Calculated properties

scheelite-type KTcO4, (001)-oriented surface; r²SCAN+rVV10 (remark: about 1.1 eV less on a face of like energy); E_vac − E_CBM (semilocal DFT) 4.28 eV; surface semilocal IP 7.93 eV
tetragonal Au2 Si2 Y1 (I4/mmm); PBEsol; magnetization M 0.00 Bohr magnetons per atom
monoclinic Ca2 O6 Os1 Y1 (P21/c); HSE06; theoretical smallest direct band-gap energy E_g,dir 2.62 eV
triclinic B1 Ce3 O3 S3 (P-1); r2SCAN; V_zz(B) 2.67 ×10²¹ V/m²; (V_xx − V_yy)/V_zz at the B site 0.01; magnitude of the B quadrupole coupling constant 2.62 MHz; highest ν_NQR(B) 1.31 MHz
tetragonal As3 Rh4 Sc1 Sr2 (P-4m2); r2SCAN; strontium 4d density of states at the Fermi energy per eV per strontium atom 0.29; scandium 3d density of states at the Fermi energy per eV per scandium atom 0.41; rhodium 4d density of states at the Fermi energy per eV per rhodium atom 0.38; arsenic 4s density of states at the Fermi energy per eV per arsenic atom 0.028; arsenic 4p density of states at the Fermi energy per eV per arsenic atom 0.29
orthorhombic Br2 Cr1 O2 V1 (Pmm2); r²SCAN+U+rVV10 shifted to the HSE06 gap; theoretical absorption onset relative to the band gap 0.53 eV; photon energy hν at the 10 per micron onset of direct absorption 3.48 eV; absorption coefficient at 589 nm from direct transitions 0.00 per μm; maximum theoretical PV efficiency for a 0.5-micrometer-thick absorber (direct absorption only) 7.0 %
monoclinic Cl6 Cu1 Pt1 (C2/m); r²SCAN+rVV10; conduction-band effective mass at 13° from [101] 9.2 m_e; effective electron mass in the b direction 22 m_e
monoclinic Mn2 Na2 S3 (C2/c); r2SCAN; rate of change of the band gap with pressure -62.7 meV/GPa; theoretical band gap volume deformation potential 2.38 eV; theoretical derivative of the smallest direct gap with respect to ln V 2.50 eV; normalized volume derivative of the magnetic moment, (V/M)(dM/dV) 0.18; bulk modulus (K) 38.0 GPa
tetragonal Li1 S1 Tl1 (P4/nmm), vacancy on the lithium sublattice, under the most favorable growth conditions for the defect; r²SCAN+rVV10 with HSE06 band edges; formation energy E_f of the defect with charge 0 for a Fermi level at the top of the valence band 1.01 eV; formation energy E_f of the defect with charge -1 for a Fermi level at the top of the valence band 1.02 eV
amorphous Al0.6Sm0.4O1.5 on GaN; r²SCAN with hybrid band edges (remark: a learned potential made the glass; 4f levels left out); valence-edge offset (barrier for holes) 1.033 eV
film of crystalline Mo3NbN4 on HfO2, interfacial oxygen 7 nm⁻²; r2SCAN (remark: a learned potential made the glass); vacuum work function of the separated metal slab 6.249 eV
triclinic As2 Mg2 O8 Sr1 (P-1); r2SCAN; mean Bader effective charge Q_B of Sr 1.70 e; mean Bader effective charge Q_B of Mg 1.77 e; mean Bader effective charge Q_B of As 2.82 e; mean Bader effective charge Q_B of O -1.36 e
rocksaline MgMoN2; r2SCAN; highest polar LO phonon frequency 798 cm-1
monoclinic Hf1 Ni1 Si2 Zr1 (C2/m); r2SCAN; number of electrons in occupied 3p states per Si atom 3.0; normalized first moment of the occupied Si 3p projected density of states about E_F -3.71 eV
melilite-type Eu2MnSi2O7; r²SCAN+U; vibrational Helmholtz free energy at 50 K 74 meV atom⁻¹; vibrational Helmholtz free energy at 100 K 71 meV atom⁻¹; vibrational Helmholtz free energy at 200 K 59 meV atom⁻¹; vibrational Helmholtz free energy at 298 K 40 meV atom⁻¹; vibrational Helmholtz free energy at 600 K -52 meV atom⁻¹; vibrational Helmholtz free energy at 1000 K -229 meV atom⁻¹
NaRh2NbO6 (P63/m); r2SCAN; theoretical density 6.07 g/cm3; E_hull (compound itself excluded from the hull) 47 meV atom⁻¹; atomisation energy per atom 5.31 eV per atom
tetragonal Au1 Co1 Si2 Sr2 (P-4m2); HSE12s (remark: not the ground state); density of states within about 0.2 eV of the Fermi energy 0.377 states/eV per atom; degree of spin polarisation around E_F 2.15 %; largest atomic spin magnetic moment 2.010 Bohr magnetons
Ta3NbAl4 (Pm); r²SCAN+rVV10; formation energy per atom -0.24 eV per atom
rhombohedral Mo1 Na4 O8 Sc3 (R-3m); r²SCAN+U; ΔE_hull 0.0 meV atom⁻¹; theoretical density 4.01 g/cm3
fergusonite LuTaO4 (C2/c), -1.5% uniaxial strain parallel to [001]; PBEsol; softest optical mode frequency at q = 0 (negative if unstable) 102.7 cm-1; average electronic part of the relative permittivity 4.821; direction-averaged n(0) 2.196; vs experiment: unstrained LuTaO4 (M'-type fergusonite, P2/a, P2/c): electronic permittivity 4.18 (ceramic, 300 K, infrared reflectivity fit)
HoTl(110) grown on ZrCoBi(110); r²SCAN+rVV10 (remark: this method failed a lab check: work of separation); work of separation 2.13 J/m^2
hexagonal Al1 In1 N2 Sc4 (P-6m2); r2SCAN; density of states at the Fermi level 0.52 per eV per atom
rhombohedral O3 Sn1 Zr1 (R-3); r²SCAN+rVV10; conduction-band density-of-states effective mass 7.3 m_e; N_C (300 K) 4.9e+20 cm⁻³; energy distance from the lowest conduction band to the next 0.04 eV; hole eff. mass 0.60 m_e; DOS effective mass m*_DOS (holes) 0.60 m_e; effective valence band density of states (300 K) 1.2e+19 cm⁻³
TaIrZn2 (I-4m2), (100) surface, 6.3 Å film; vdW-DF-C09; theoretical bandgap 0.00 eV